We ran r2SCAN on Ba3Mg4Au4 (I-43m) and found that its interband ε2 (3 eV) is 3.5 and its interband ε2 (5 eV) is 5.0. We ran r2SCAN on monoclinic RbB3O5 (C2/c, monoclinic) and found that its energy above hull is 11 meV/atom, its cohesive energy is 6.30 eV/atom and its density is 3.37 g/cm³. We ran optB86b-vdW on Cu2MnAl Heusler alloy (Fm-3m) and found that its volume is 12.8 Å³ per atom. Experiment gives it a volume of 13.17 Å³/atom (diffraction). When monoclinic GaTe (C2/m) is calculated with PBEsol, the electronic permittivity is 10.6. Experiment gives GaTe (C2/m) an electronic permittivity of 6.2. When a neutral Cm-on-Cd antisite in Cm3CdO4 (R-3m) (32-atom cell) is calculated with PBEsol+U, the net spin moment of the cell is 7.169 μB and the largest spin moment on one atom is 6.537 μB. When monoclinic Y2NiSn2 (C2/m, monoclinic) is calculated with r2SCAN, the states at the Fermi level is 0.62 per eV per atom. When Ge on Ga's site next to interstitial N in wurtzite GaN (P63mc) is calculated with r2SCAN, the transition level above valence band (+2/+1) is 0.65 eV and the transition level above valence band (+1/0) is 1.28 eV. When monoclinic Pd2Au3In2 (C2/m, monoclinic) is calculated with r2SCAN, the plasma frequency is 7.03 eV, the rms Fermi velocity is 10.7 ×10⁵ m/s, the resistivity times mean free path is 10.9 ×10⁻¹⁶ Ω m², the lowest plasma frequency is 6.37 eV, the highest plasma frequency is 7.94 eV and the resistivity times mean free path along best axis is 8.70 ×10⁻¹⁶ Ω m². When cubic LaAlO3 (Pm-3m, cubic) is calculated with r2SCAN, the electron Frohlich coupling is 2.12, the electron polaron binding is 148 meV, the electron polaron mass is 0.86 m_e, the hole Frohlich coupling is 3.44, the hole polaron binding is 244 meV and the hole polaron mass is 3.4 m_e. When P6/mmm YCu5(10-10) on Pm-3n Nb3Ge(100) is calculated with r2SCAN+rVV10, the work of separation is 3.39 J/m², the shortest distance across is 2.40 Å and the contact potential is 0.667 eV. We ran r2SCAN shifted to the HSE06 gap on monoclinic Na2InCrS4 (P2/m, monoclinic) and found that its refractive index at long wavelengths is 2.43, its electronic permittivity is 5.90, its refractive index at 589 nm is 2.61, its birefringence at long wavelengths is 0.191, its birefringence at 589 nm is 0.265 and its onset of direct absorption at 1 per μm is 2.88 eV. When orthorhombic V7Ga3H2 (Cmmm, orthorhombic) is calculated with r2SCAN, the volume is 11.6 Å³ per atom. We ran r2SCAN+DMFT at 600 K with a fixed double counting on cubic CoPd4Cu3 (Im-3m, cubic) (double counting: fixed, bands: r2scan, kelvin: 600) and found that its magnetic ions' share of the states at the poorer edge of the gap by DMFT, taken as 0 if there is no gap or a wide band sets it is 0.00 %. When monoclinic K2Pu2VS6 (C2/m, monoclinic) is calculated with r2SCAN+rVV10, the net magnetic moment is 1.00 μB per atom. We ran r2SCAN + spin-orbit coupling on C17H17BrO4 (P-1) and found that its valence spin splitting is 0.00 meV, its valence spin splitting coefficient α is 0.00 eV Å, its conduction spin splitting is 0.00 meV and its conduction spin splitting coefficient α is 0.00 eV Å. We ran PET-OMAD-S (machine-learned potential) on cubic Cs2NaGaCl6 (Fm-3m, cubic) and found that its formation energy is -1.69 eV per atom. When C on Si's site next to interstitial O in beta-Si3N4 (P63/m) is calculated with HSE06 (remark: some electrons of C_Si–O_i(-6) may be the host's own; C_Si–O_i(-6) may not be converged; C_Si–O_i can rearrange into a lower defect; shallow levels aren't counted), the lowest stable charge is -6 e. When hexagonal Ca3PdIn3Ge2 (P-62m, hexagonal) is calculated with r2SCAN, the unscreened plasma energy of free electrons is 3.25 eV, the least unscreened plasma energy over polarisations is 3.14 eV, the lowest plasmon is 12.56 eV, the sunlight absorbed by an opaque piece is 45 %, the daylight through a 10 nm film is 19 % and the width of hyperbolic range is 0.00 eV. We ran r2SCAN on the (331) facet of cubic GdNi4In (F-43m, cubic) and found that its surface energy is 1.71 J/m². We ran HSE03 on Ti3MoC4 (R-3m) and found that its calculated band gap is 0.00 eV. When triclinic TlAg2MnCl6 (P1, triclinic) is calculated with HSE06, the sizes of the largest moments within atomic spheres (Mn) is 4.48 μB, the sizes of the largest moments within atomic spheres (Ag) is 0.27 μB and the sizes of the largest moments within atomic spheres (Cl) is 0.15 μB. We ran r2SCAN on rhombohedral Ga2Al3 (R-3m, rhombohedral) and found that its field gradient Vzz (Ga) is -2.83 ×10²¹ V/m², its field gradient's asymmetry (Ga) is 0.00, its quadrupole coupling size (Ga) is 11.7 MHz and its highest NQR line (Ga) is 5.85 MHz. When PuAu2Si2 (I4/mmm) is calculated with r2SCAN, the colour CIELAB (L*) is 75, the colour CIELAB (a*) is -1, the colour CIELAB (b*) is 1 and the colour CIELAB (C*) is 1. When orthorhombic RbAgThSe3 (Cmcm, orthorhombic) is calculated with r2SCAN+rVV10, the energy above hull is 0.0 meV/atom, the cohesive energy is 4.60 eV/atom, the density is 6.23 g/cm³ and the formation energy with spin-orbit coupling is -1.518 eV/atom.